Calculated properties

formula	space group	functional	result	experimental value
Mo2O3(PO4)2	Fmm2	DFT (r2SCAN)	modulus of elasticity in shear 29 GPa; E-modulus 79 GPa	-
Y5Ir2In4	Pbam	DFT (r2SCAN)	modulus of elasticity in shear 40.4 GPa; E-modulus 103 GPa; Poisson ratio (ν) 0.28; calculated density 8.05 g/cm3; bulk modulus 76.8 GPa; universal anisotropic index 0.30	-
PrPtSb	P63mc	DFT (r2SCAN)	modulus of elasticity in shear 38.9 GPa; E-modulus 103 GPa; Poisson ratio (ν) 0.32; calculated density 10.2 g/cm3; bulk modulus 88.1 GPa; universal anisotropic index 0.39	-
Ti2Ni2GeSi	P-4m2	DFT (r2SCAN)	modulus of elasticity in shear 100 GPa; E-modulus 249 GPa	-
PbPuTe2	R-3m	r2SCAN+rVV10	modulus of elasticity in shear 22.6 GPa; E-modulus 58 GPa	-
Mn3Si2O9	Cm	r2SCAN+U+rVV10	modulus of elasticity in shear 45 GPa; E-modulus 107 GPa	-
ScNiSi	Pnma	DFT (r2SCAN)	modulus of elasticity in shear 78.5 GPa; E-modulus 199 GPa; Poisson ratio (ν) 0.27; calculated density 4.95 g/cm3; bulk modulus 142 GPa; universal anisotropic index 0.24	-
wurtzite LiI	-	r2SCAN+rVV10	modulus of elasticity in shear 5 GPa; E-modulus 15 GPa	LiI (NaCl structure, Fm-3m): Young's modulus = 27.45 GPa (polycrystal, 298 K, Voigt-Reuss-Hill average of single-crystal constants, from single-crystal elastic constants); LiI (rock salt, Fm-3m): shear modulus = 10.89 GPa (single crystal, 295 K, Hill average of single-crystal constants, ultrasonic pulse)
Ti2AgIn3	P4/mmm	DFT (r2SCAN)	modulus of elasticity in shear 45.5 GPa; E-modulus 117 GPa; Poisson ratio (ν) 0.28; calculated density 7.87 g/cm3; bulk modulus 88.1 GPa	-
Al2Hf5N3	R-3m	DFT (r2SCAN)	modulus of elasticity in shear 131 GPa; E-modulus 317 GPa	-
Cr2O3	C2/m	r2SCAN+U	modulus of elasticity in shear 101 GPa; E-modulus 248 GPa	Cr2O3 (R-3c): Young's modulus = 314 GPa (experimental value quoted through Pina et al.); Cr2O3 (α-Al2O3 type (trigonal), R-3c): shear modulus = 123.2 GPa (single crystal, 293 K, Hill average, ultrasonic pulse)
Fe2HfF8	I-42m	r2SCAN+U	modulus of elasticity in shear 29.2 GPa; E-modulus 81.1 GPa; Poisson ratio (ν) 0.39; calculated density 5.65 g/cm3; bulk modulus 121 GPa; universal anisotropic index 2.5	-
VMnCo4Si2	R-3m	DFT (r2SCAN)	modulus of elasticity in shear 121 GPa; E-modulus 309 GPa; Poisson ratio (ν) 0.28; calculated density 7.46 g/cm3; bulk modulus 232 GPa; universal anisotropic index 0.53	-
Ba2La2Si4O13	P-1	DFT (r2SCAN)	modulus of elasticity in shear 40.2 GPa; E-modulus 106 GPa; Poisson ratio (ν) 0.31; calculated density 4.89 g/cm3; bulk modulus 91.8 GPa; universal anisotropic index 0.99	-
TmTaO4	P2/c	r2SCAN+rVV10	modulus of elasticity in shear 81 GPa; E-modulus 209 GPa	-
Ti4Co3Pd	R-3m	DFT (r2SCAN)	modulus of elasticity in shear 62.4 GPa; E-modulus 165 GPa; Poisson ratio (ν) 0.32; calculated density 7.01 g/cm3; bulk modulus 157 GPa; universal anisotropic index 0.47	-